Calculated properties

Calculations on ordered GaP₀.₇₅As₀.₂₅ in R3̄m with GFN1-xTB (tight binding) yield a mean atomic volume of 18.8 Å3/atom. Calculations on Ti₃MnPd₄ in P4/mmm (-2.4% biaxial strain in the (001) plane) with PBEsol yield a mean atomic volume of 14.3 Å3/atom. Calculations on ordered In₀.₄Ga₀.₄Al₀.₂As in I4̄m2 (+0.8% biaxial strain in the (001) plane) with r2SCANh+SOC yield a mean atomic volume of 25.0 Å3/atom. Calculations on Sn(PO₄)F in Pnma with r2SCAN yield a mean atomic volume of 12.8 Å3/atom. With PET-OMat-S (machine-learned potential), we obtain for ordered SnS₀.₂₅Se₀.₇₅ in Cmmm a mean atomic volume of 27.1 Å3/atom. Calculations on Mg₅Ga₂Sn in I4/mcm with r2SCAN yield a mean atomic volume of 21.4 Å3/atom. With LDA, we obtain for bismuth selenide chloride in P2₁/m a mean atomic volume of 28.2 Å3/atom. With r2SCAN, we obtain for CuAg₇ in R3̄m a mean atomic volume of 16.6 Å3/atom. Calculations on Ca3Zn in Cmcm with r2SCAN yield a mean atomic volume of 34.3 Å3/atom. With r2SCAN, we obtain for YPt₂Zn₃ in Immm a mean atomic volume of 17.8 Å3/atom. Calculations on PdGa₂Br₄Cl₄ in C2/m with r2SCAN+rVV10 yield a mean atomic volume of 28.4 Å3/atom. With r2SCAN+U, we obtain for a random alloy of CaV₀.₇₅Mn₀.₂₅O₃ in Pnma a mean atomic volume of 10.8 Å3/atom. With r2SCAN+rVV10, we obtain for Hg₄PoS₃ in P4̄3m a mean atomic volume of 28.4 Å3/atom. With r2SCAN+U, we obtain for Tl4MgNi4O12 in P1 a mean atomic volume of 11.8 Å3/atom. With r2SCAN, we obtain for Cu2MgSnS4 in I-42m a mean atomic volume of 20.6 Å3/atom. With r2SCAN+rVV10, we obtain for ordered CdTe₀.₂Se₀.₈ in P3m1 a mean atomic volume of 29.6 Å3/atom. Calculations on ScTi4N6 in Cmcm with r2SCAN yield a mean atomic volume of 10.1 Å3/atom. With r2SCAN, we obtain for plumbic oxide in P2/m a mean atomic volume of 15.9 Å3/atom. As measured, PbO2 (P42/mnm) has a volume of 13.87 Å³/atom (diffraction). Calculations on KDyMo₂O₈ in Pbcn with r2SCAN yield a mean atomic volume of 15.5 Å3/atom. Experiment gives it a volume of 15.23 Å³/atom (100 K, diffraction). With HSE06, we obtain for Ta₄Ru₂NiPdSn₄ in I4̄ a mean atomic volume of 19.0 Å3/atom. Calculations on Ba6ZrSe5S3 in Fmm2 with PBEsol yield a mean atomic volume of 34.2 Å3/atom. With r2SCAN, we obtain for full-Heusler Co₂FeGa a mean atomic volume of 11.4 Å3/atom. When it is measured, the volume is 11.80 Å³/atom (diffraction). With r2SCAN+rVV10, we obtain for NaMn₃Cl₈ in C2/m a mean atomic volume of 22.7 Å3/atom. With rVV10, we obtain for HfNbTe₄ in P3̄m1 a mean atomic volume of 29.5 Å3/atom. Calculations on CoMoC₂O₄N₂H₈ in P2₁/c with r2SCAN+rVV10 yield a mean atomic volume of 9.1 Å3/atom. As measured, it has a volume of 9.64 Å³/atom (293 K, diffraction). With r2SCAN+U, we obtain for Co₂V₃W(PO₄)₆ in P1 a mean atomic volume of 12.2 Å3/atom. With r2SCAN, we obtain for Li₃BiO₄ in I4̄2m a mean atomic volume of 11.9 Å3/atom. Calculations on Zr₂As in I4/mmm (-1% uniaxial strain along [001]) with r2SCAN yield a mean atomic volume of 19.6 Å3/atom. With N12, we obtain for Hg₃SnSe₃Te in Amm2 a mean atomic volume of 25.2 Å3/atom. Calculations on chalcopyrite CGSe (+2.25% biaxial strain in the (110) plane) with LDA yield a mean atomic volume of 21.7 Å3/atom. When unstrained CuGaSe2 (I-42d) is measured, the volume is 21.76 Å³/atom (293 K, diffraction). Calculations on erythrosiderite (K₂FeCl₅·H₂O) with r2SCAN+U yield a mean atomic volume of 21.4 Å3/atom. Experiment gives it a volume of 20.62 Å³/atom (15 K, diffraction). Calculations on TaVWRu in P4mm with HSEsol yield a mean atomic volume of 14.7 Å3/atom.